crystal; space group; system; functional; remark; result; experimental value
CsSrBiBr₆; P312; -; DFT-PBEsol; without LO-TO splitting; maximum zone-center phonon frequency (no LO-TO splitting) 160 cm^-1; -
CaAgPO₄; Cmcm; -; DFT (r2SCAN); -; "shear modulus 42.4 GPa; Young modulus 112 GPa; Poisson's ratio σ 0.32; mass density 4.49 g/cm^3; hydrostatic bulk modulus 103 GPa; universal anisotropy index (5G_V/GR + KV/KR − 6) 0.32"; -
Ba₂ScO₃F; P4/nmm; -; DFT-PBEsol; -; "lowest Γ-point phonon frequency excluding acoustic modes (imaginary reported as negative) 45.20 cm^-1; average high-frequency dielectric constant 3.946; static refractive index n(0) averaged over directions 1.986; linear birefringence (e-ray index minus o-ray index) -0.057"; -
HfVMn4; R3m; -; DFT (r2SCAN); -; "free-carrier plasma frequency 3.43 eV; root mean square (RMS) electron velocity on the Fermi surface 3.03 ×10⁵ m/s; interconnect figure of merit ρλ 13.5 ×10⁻¹⁶ Ω m²; lowest Drude plasma frequency 3.25 eV; plasma frequency along the direction where it is highest 3.75 eV; resistivity scaling figure of merit ρλ for the best axis 11.2 ×10⁻¹⁶ Ω m²"; -
Cs₂AgZn(SCN)₅; Pmn2₁; -; DFT (r2SCAN); -; B0 12 GPa; -
Rb2Pd2US4; C2/m; -; DFT (r2SCAN); -; V/N 24.2 Å^3/atom; -
RbCaVO₄; P2₁/m; -; DFT (r2SCAN); -; ion-clamped dielectric constant (r²SCAN) 2.80; -
Sc₂O₃ (scandium oxide); Ia3̄; diffusion of interstitial Ge, bixbyite, +4 charge state; DFT (r2SCAN); -; migration barrier for 3D diffusion 1.78 eV; -
MgZn₂O₃; Imm2; -; hybrid DFT (HSE06); -; calculated minimum vertical gap between the valence and conduction bands 3.21 eV; MgZn2O3 (alloy, P63mc): band gap 3.99 eV (film, optical transmission)
cubic ZnSe(110) deposited on orthorhombic InS(010); -; -; r2SCAN+rVV10 with HSE06 band edges; -; "VBM of ZnSe relative to InS -0.189 eV; CBM of ZnSe relative to InS 0.265 eV"; -
MgPdGa; P6̄m2; -; hybrid DFT (HSE06); -; E_f -0.66 eV per atom; -
FeSeO₄ (iron(II) selenate); Pmn2₁; (1 0 0) face, 11.9 Å thin film; hybrid DFT (HSE06); not the ground state; conduction band minimum below the vacuum level 4.17 eV; -
tetragonal TiAl(110)/rhombohedral InSe(0001) contact; -; -; r2SCAN+rVV10 with HSE06 band edges; this method failed a lab check: a barrier's change between two metals on one substrate; "n-type barrier height 0.449 eV; p-type barrier height 0.675 eV"; -
amorphous La₂Si₂O₇; -; P_La defect, site-averaged; hybrid DFT (HSE06); "this method missed its lab check; a learned potential made the glass; often inside a band"; "vertical defect level above Ev, charge state +1 to +2 0.00 eV; energy separation from the vertical +1 → +2 level up to the conduction band edge 5.84 eV"; -
V₄Pd; I4/m; -; r2SCAN+rVV10; -; B0 207 GPa; -
NaPuCl6; Fm-3m; -; r2SCAN+rVV10; -; E_f -1.77 eV per atom; -
MgNiSnO(PO₄)₂; Pnma; -; r2SCAN+U shifted to the HSE06 gap; -; "refractive index in the long-wavelength limit 1.67; high-frequency dielectric constant 2.80; 589 nm refractive index 1.69; static electronic birefringence 0.034; birefringence Δn at 589 nm 0.035; Abbe number Vd 59"; -
SrSO₄ (strontium sulfate); P6₄22; at T = 600 K; DFT (r2SCAN); -; size of cubic forces relative to harmonic forces in per cent for classical thermal motion 18; -
Dy(IO₃)₃ (dysprosium iodate); P2₁/c; Mg_Dy defect; hybrid DFT (HSE06); "further charges may be stable; 4f levels left out"; "(−1/0) defect level above the top of the valence band 0.85 eV; (−1/0) defect level below the bottom of the conduction band 4.05 eV"; -
Mg4CuGa; I422; +1.6% biaxial strain in the (110) plane; DFT (r2SCAN); -; V/N 19.2 Å^3/atom; -
ScNi₄As₂; P4₂/mnm; double counting: fixed, bands: r2scan, kelvin: 600; r2SCAN+DMFT at 600 K with a fixed double counting; -; relative DMFT spectral weight of the magnetic ions at the poorer gap edge (taken as 0 for no gap or a gap set by a wide band) 0.00 %; -
SrLa₂MgIr; P4/mmm; -; DFT (r2SCAN); -; "electric field gradient Vzz at Mg -3.85 ×10²¹ V/m²; asymmetry parameter η of the Mg EFG tensor 0.00; Mg quadrupolar coupling constant CQ (absolute value) 18.5 MHz; highest pure quadrupole resonance frequency of magnesium 5.55 MHz"; -
Mg₁₆PtZn₁₂; Cm; -; DFT (r2SCAN); -; E_f -0.15 eV per atom; -
Mn₅Ga₂Al; I4/mmm; -; DFT (r2SCAN); -; "log-log slope of magnetic moment versus volume 1.15; hydrostatic bulk modulus 70.8 GPa"; -